First-principles data

Task: estimate the BEEF-vdW result for GaNbO4 (space group F-43m, No. 216).
Answer: GH 15.71 GPa, Young's modulus E in the Hill approximation 44.38 GPa, elastic constant C11 98.51 GPa, elastic constant C12 78.06 GPa and elastic constant C44 20.95 GPa

Q: What does revTPSS give for Cu?
A: The longitudinal sound speed is 5.29 km/s, the vT is 2.64 km/s and the Debye temperature θD is 386 K.
In the lab, Cu (Fm-3m) shows a longitudinal speed of sound of 4560 m/s, a transverse speed of sound of 2.27 km/s (approximate) and a Debye temperature of 315 K (fcc, 298 K).

Task: estimate the DFT (r2SCAN) result for NaMg4(AsO4)3 (space group I-42d, No. 122).
Answer: highest thickness-shear piezoelectric coupling K² 0.6 %, maximum clamped-film piezoelectric constant e31,f 0.17 C/m2 and highest figure of merit for piezoelectric energy harvesting 0.41 GPa

Q: What does DFT-PBEsol give for chalcopyrite MgSiP2 (sheared by +2.25% between the [100] and [001] axes) (remark: doubtful)?
A: The average high-frequency dielectric constant is 8.903 and the static refractive index n(0) averaged over directions is 2.984.
In experiments on unstrained MgSiP2 (I-42d), the electronic permittivity is 7.423 (single crystal, in the basal plane, ellipsometry).

Q: What does DFT (r2SCAN) give for RbSbBrF3 (space group P-1, No. 2)?
A: The root-mean-square displacement of Rb along one axis at 298 K is 0.167 Å, the root-mean-square displacement of Sb along one axis at 298 K is 0.142 Å, the root-mean-square displacement of Br along one axis at 298 K is 0.189 Å and the root-mean-square displacement of F along one axis at 298 K is 0.175 Å.

Q: What does r²SCAN+rVV10 give for RbPuTe2 (space group R-3m, No. 166)?
A: The average electron effective mass is 9.60 m0.

Q: What does r²SCAN+rVV10 give for a-Te0.52S0.28Ge0.2 (remark: a learned potential made the glass; its conductivities tend to be high)?
A: The amorphous limit of thermal conductivity (Cahill–Pohl) at 300 K is 0.26 W/(m K), the κ_min (Cahill-Pohl, high-T limit) is 0.27 W/(m K), the longitudinal speed of sound is 2.31 km/s and the transverse sound velocity vt is 1.28 km/s.

Q: What does DFT (r2SCAN) give for the (010) surface of YCo3P2 (space group Pmmn) (ending in YCo3P2 over Co and, on the other side, ending in Co over P)?
A: The mean E_surf is 1.91 J/m2 and the average isotropic surface stress (positive = tensile) is 0.9 N/m.